Calculated properties

Crystal & Symmetry & System & Theory & Result & measured \\
\hline
rhombohedral hafnia & R-3 & - & DFT-r2SCAN & net moment 0.0 μB per atom & - \\
vacancy-ordered double perovskite potassium hexachlorotitanate & - & - & r²SCAN+rVV10 & density 2.48 g/cm³; energy above competing phases -80 meV/atom; cohesive energy 3.78 eV/atom & density 2.4 g/cm³ (298 K) \\
monoclinic F1 I2 K1 O5 & Pc & - & DFT-r2SCAN & energy of formation -0.9 eV per atom & - \\
cubic Os1 Re3 & Pm-3n & - & DFT-PBEsol & lowest optical phonon at the zone centre (negative if imaginary) 61.50 cm⁻¹ & - \\
ordered GeS$_{0.5}$Se$_{0.5}$ & - & 2D sheet, uniaxial ε = +1% along the shortest lattice translation & DFT (LDA) & ionization potential 4.6 eV & - \\
K2Te & Fm-3m & +2% biaxial strain in the (001) plane & DFT-r2SCAN & computed smallest direct gap 2.545 eV & - \\
PaIr2B2C & I4/mmm & - & DFT-r2SCAN & density 14.38 g/cm³; energy above competing phases -34 meV/atom; cohesive energy 7.42 eV/atom; states at Fermi level 0.50 per eV per atom & - \\
orthorhombic Ba1 Se6 Th2 & Immm & - & r²SCAN+rVV10 & computed band gap 0.0 eV & - \\
monoclinic Li1 Na1 O3 Si1 & Cc & - & DFT-r2SCAN & density 2.64 g/cm³; energy above competing phases 4 meV/atom; cohesive energy 5.28 eV/atom & - \\
V2WO6 & P-31m & - & r²SCAN+rVV10 & energy of formation -2.6 eV per atom & - \\
rhombohedral Al1 F6 Ni1 & R-3 & - & r²SCAN+U & density 3.80 g/cm³; energy above competing phases 41 meV/atom & - \\
tetragonal Mo1 Pd1 Si2 & P4/mmm & - & PET-OMat-S (machine-learned potential) & lowest optical phonon at the zone centre (negative if imaginary) -38.17 cm⁻¹ & - \\
AgCuSn3 & P3m1 & - & DFT-PBEsol & lowest optical phonon at the zone centre (negative if imaginary) 57.33 cm⁻¹ & - \\
cubic In1 Nb1 Ni2 & Fm-3m & - & DFT-r2SCAN & bulk modulus 183 GPa & - \\
cubic Al1 Au4 & P2$_1$3 & - & DFT-PBE & energy of formation -0.2 eV per atom & - \\
CrRh2O4 & I41/amd & - & r²SCAN+U & computed least direct gap 1.01 eV & - \\
monoclinic sodium manganese pyrophosphate & C2/c & - & r²SCAN+U & computed least direct gap 3.17 eV & - \\
Lu2NCl3 & C2/c & - & DFT-PBE & net moment 0.0 μB per atom & - \\
rock-salt NbC & Fm-3m & +2.4% uniaxial strain along [110] & RPBE & density of states within about 0.2 eV of the Fermi level 0.386 states/eV per atom; mean Fermi velocity 7.719 10⁵ m/s; Drude plasma energy (mean over directions) 7.287 eV; resistivity times mean free path, ρλ (mean over directions) 7.342 10⁻¹⁶ Ω m²; energy relative to the unstrained cell 9.331 meV/atom; uniaxial stress, positive in tension 10.69 GPa & - \\
trigonal B2 Mg1 Mo1 Zn1 & P3m1 & - & DFT-r2SCAN & net moment 0.0 μB per atom & - \\
TiNb3N2 & Imm2 & - & PET-OMat-S (machine-learned potential) & lowest optical phonon at the zone centre (negative if imaginary) 138.8 cm⁻¹ & - \\
trigonal Cu1 Ga2 & P-3m1 & at the lattice parameters of Al$_2$Cu & SCAN & computed band gap 0.0 eV & - \\
tetragonal ordered Mg$_{0.25}$Zn$_{0.75}$Te & I-42m & - & DFT-PBEsol & lowest optical phonon at the zone centre (negative if imaginary) 50.07 cm⁻¹; mean lattice thermal conductivity at 300 K 11.76 W/(m K); lattice thermal conductivity across the c axis at 300 K 11.80 W/(m K); lattice thermal conductivity along the c axis at 300 K 11.66 W/(m K); mean lattice thermal conductivity at 300 K with a single isotope of each element 12.14 W/(m K) & - \\
K2YScO4 & P2/m & - & DFT-r2SCAN & static permittivity 18 & - \\
tetragonal Al8 Fe4 La1 & I4/mmm & - & DFT-r2SCAN & energy of formation -0.3 eV per atom & - \\
cubic ordered CaTe$_{0.25}$Se$_{0.75}$ & Pm-3m & - & DFT-PBEsol & transverse speed of sound in a polycrystal 2.796 km/s; elastic Debye temperature 307.9 K & - \\
tetragonal Bi1 Ca2 Na1 Sn2 & P4/mmm & - & DFT-r2SCAN & volume 28 Å³ per atom & - \\
NaCl-type potassium bromide & - & - & DFT-PBE & volume 38 Å³ per atom & volume 35.94 Å³/atom (diffraction) \\
tetragonal Au1 Ir1 Lu2 & P4/mmm & - & r²SCAN+rVV10 & net moment 0.0 μB per atom & - \\
orthorhombic B3 Co3 Ti1 V2 & Amm2 & - & DFT-r2SCAN & density 6.84 g/cm³; cohesive energy 5.80 eV/atom; states at Fermi level 0.161 per eV per atom & - \\
tetragonal Cs2 I6 Pb1 Sr1 & P4/mmm & - & HSEsol & computed least direct gap 2.89 eV; density 4.37 g/cm³ & - \\
orthorhombic ordered InI$_{0.5}$Br$_{0.5}$ & Pmma & - & DFT-r2SCAN & mean electron mass 0.26 electron masses & - \\